Calculated properties

Compound & Space group & Case & Method & Remark & Result & lab value \\
\hline
WGe$_2$–β-Ga$_2$O$_3$(100) interface & - & - & r2SCAN meta-GGA & - & interface energy 1.91 J/m² & - \\
NbV$_2$C$_2$ (0001) surface & R$\bar{3}$m, #166 & - & r2SCAN meta-GGA & - & work function 4.44 eV & - \\
CdBeBr4 & P-42c & - & r²SCAN+rVV10 & - & electron density of states mass 0.33 m_e; effective density of conduction states at 300 K 4.7e+18 per cm³; distance to the next conduction band 1.54 eV; hole mass 3.8 m_e; hole density of states mass 5.6 m_e; effective density of valence states at 300 K 3.3e+20 per cm³ & - \\
AuCl$_2$ & Cmce, #64 & - & optB88-vdW & - & volume 25.6 Å³ per atom & AuCl2 (P-1): volume = 25.38 Å³/atom (diffraction) \\
Ti(11$\bar{2}$0) contact to ML GeSe & - & - & r²SCAN+rVV10 & the sheet didn't stay whole & unrelaxed work of separation 6.21 J/m²; work function of the contact 3.28 eV; change of vacuum level on adding the sheet 1.46 eV & - \\
NdSb & Fm$\bar{3}$m, #225 & - & r²SCAN+rVV10 & - & volume 32.3 Å³ per atom & volume = 31.54 Å³/atom (diffraction) \\
CaHPO$_3$·H$_2$O & P2$_1$/c, #14 & - & r²SCAN + spin-orbit coupling & - & r2SCAN gap with the coupling 6.96 eV & - \\
Y4TiCo5 & P4/mmm & - & r2SCAN meta-GGA & - & colour CIELAB (L*) 76; colour CIELAB (a*) 0.00; colour CIELAB (b*) 0.00; colour CIELAB (C*) 0.00 & - \\
GaSCl & Pca21 & - & r²SCAN+rVV10 & - & shear modulus 15 GPa; Young's modulus 37 GPa & - \\
HfIr$_2$Ga & I4/mmm, #139 & - & HSE06 hybrid DFT & - & volume 15.5 Å³ per atom & - \\
Hf$_3$Cu$_4$Si$_4$ & Immm, #71 & - & r2SCAN meta-GGA & metallic, and in good metals electrons carry most of the heat & bulk over shear modulus 1.76; longitudinal sound speed 5.54 km/s; transverse sound speed 3.15 km/s; mean sound speed 3.50 km/s; Debye temperature 427 K; minimum lattice thermal conductivity 1.1 W/(m K) & - \\
Tl$_3$InSe$_4$ & I$\bar{4}$2m, #121 & - & r²SCAN+rVV10 & - & calculated band gap 0.56 eV & - \\
TaNb2Sb & P42/mmc & - & r2SCAN meta-GGA & - & states at the Fermi level per eV per atom of its element (Ta 5d) 0.40; states at the Fermi level per eV per atom of its element (Nb 4d) 0.40; states at the Fermi level per eV per atom of its element (Sb 5s) 0.005; states at the Fermi level per eV per atom of its element (Sb 5p) 0.024 & - \\
BaCd$_2$P$_2$ & P$\bar{3}$m1, #164 & T/K = 300 & r²SCAN+rVV10 & - & lattice thermal conductivity (a) 6.0 W/(m K); lattice thermal conductivity (b) 6.0 W/(m K); lattice thermal conductivity (c) 4.7 W/(m K) & - \\
MgZnNI & Pnma, #62 & T/K = 600 & r2SCAN meta-GGA & - & frequency below which heat is carried (50%) 48 cm-1; frequency below which heat is carried (90%) 350 cm-1 & - \\
C$_{10}$H$_{16}$I$_2$N$_2$O$_2$ & P2$_1$/c, #14 & - & r²SCAN+rVV10 & - & quadrupole coupling size (N) 1.36 MHz; highest NQR line (N) 1.14 MHz; field gradient Vzz (I) 5.52 ×10²¹ V/m²; field gradient's asymmetry (I) 0.93; quadrupole coupling size (I) 91.8 MHz; highest NQR line (I) 24.5 MHz & - \\